SrCoO3 [I4/mmm] by r2SCAN+U => largest atom-resolved magnetic moment 2.46 μ_B, saturation magnetisation μ_0M_s 0.63 T, spin polarization ratio at the Fermi energy (absolute value) 4 %, energy gain of the FM state over the most stable alternative spin configuration 21 meV per magnetic atom [experimental value: SrCoO3 (cubic perovskite, Pm-3m): ordered moment 2.1 μB (polycrystal, for Co, electrochemical synthesis), saturation moment per atom 0.5 μB]